Computed values

Crystal	Symmetry	Case	experiment	Functional	Remark	Result
HfGeTe4	Cmc2_1, #36	-	-	r2SCAN + SOC	The undoped crystal's own electrons and holes change the coefficient by 10 μV/K or more up to 10¹⁸ per cm³ at 600 K and up to 10¹⁹ at 900 K, and the second set's often at heavier doping and lower temperature too. Those values hang on the gap, and on giving electrons and holes the same relaxation time. r2SCAN usually makes a gap too narrow. HSE06 gives these bands a gap of 0.64 eV	intrinsic conductivity per unit relaxation time (σ/τ) at T = 300 K 0.00058 ×10¹⁸ per Ω m s; intrinsic conductivity per unit relaxation time (σ/τ) at T = 600 K 0.080 ×10¹⁸ per Ω m s; intrinsic conductivity per unit relaxation time (σ/τ) at T = 900 K 0.54 ×10¹⁸ per Ω m s
NpRb2O2Br4	C2/m, #12	-	-	r2SCAN+U	-	Rb-site Vzz -0.36 ×10²¹ V/m²; ηQ(Rb) 0.74; magnitude of e²qQ/h at the Rb site 1.16 MHz; highest nuclear quadrupole resonance frequency of rubidium 0.632 MHz; O-site Vzz 1.47 ×10²¹ V/m²; ηQ(O) 0.07
Ti5Al2C3(0001)/SrO(100) interface	-	-	-	r2SCAN+rVV10	this method failed a lab check: work of separation	separation work 0.823 J/m2
AgCuVO4	I-4	-	-	r²SCAN	without LO-TO splitting	highest-frequency Γ mode without LO–TO splitting 807 1/cm
NbNa3S2Se2	Fmm2, #42	-	-	HSE	-	lowest optical-branch frequency at the BZ center (negative for an imaginary mode) 47.27 1/cm
YHf3Fe8 intermetallic	R3m, #160	-	-	r²SCAN	-	worst-axis ρ0λ 19.7 ×10⁻¹⁶ Ω m²; degree of spin polarization of the current 8 %
Ca3La3B5O15	P6_3mc, #186	neutral B-site vacancy, site 2a at 0 0 0.49, B-rich	-	r²SCAN	-	formation energy E_f 8.56 eV
cesium tungsten phosphide (Cs6WP4)	P6_3mc, #186	-	-	r2SCAN+rVV10	-	⟨q_Bader⟩(Cs) 0.71 e; ⟨q_Bader⟩(W) 1.13 e; ⟨q_Bader⟩(P) -1.34 e
rock-salt LaAs	Fm-3m	-	-	r2SCAN+rVV10	-	F_vib including zero-point energy at 50 K 22 meV/atom; F_vib including zero-point energy at 100 K 17 meV/atom; F_vib including zero-point energy at 200 K -6 meV/atom; F_vib including zero-point energy at 298 K -42 meV/atom; F_vib including zero-point energy at 600 K -194 meV/atom; F_vib including zero-point energy at 1000 K -457 meV/atom
TiCaTeO6	P312, #149	at 600 K	-	r²SCAN	-	wavenumber below which modes carry 50% of the heat in a polycrystal with 100 nm grains 87 1/cm; wavenumber below which modes carry 90% of the heat in a polycrystal with 100 nm grains 246 1/cm
LaNi2Al9 intermetallic	P6/mmm, #191	-	-	r²SCAN	-	bandwidth of hyperbolic dispersion 0.00 eV; interband ε2 averaged over 800–2500 nm 45
CdCl2-type CoCl2	R-3m, #166	on the r2SCAN+U+rVV10 structure	optical gap = 3.35 eV (single crystal, charge-transfer absorption edge)	B3LYP	it relaxed far from the starting structure	calculated bandgap 4.00 eV
strontium zinc platinum oxide (Sr2ZnPtO6)	I4/m, #87	-	-	r²SCAN	-	unscreened Drude plasma energy 1.58 eV; αs (opaque sample) 78 %; light transmittance τv of a 10 nm layer 83 %; bandwidth of hyperbolic dispersion 0.00 eV; interband ε2 averaged over 800–2500 nm 5.9
Fm-3m K2SiF6(111) on R-3c Al2O3(0001)	-	-	-	r2SCAN+rVV10	-	separation work 0.930 J/m2; shortest distance across the interface 1.89 Å; interfacial dipole shift -1.81 eV
FeSi-type AlPt	-	-	-	DFT-LDA	-	volume 14.1 Å³ per atom
zircon-type SmAsO4	-	electrons	-	r2SCAN + SOC	-	maximum power factor per unit relaxation time (PF/τ) for Seebeck magnitudes ≥ 100 μV/K at 600 K 7.7 ×10¹⁰ W/(m K² s); maximum power factor per unit relaxation time (PF/τ) for Seebeck magnitudes ≥ 100 μV/K at 900 K 15 ×10¹⁰ W/(m K² s)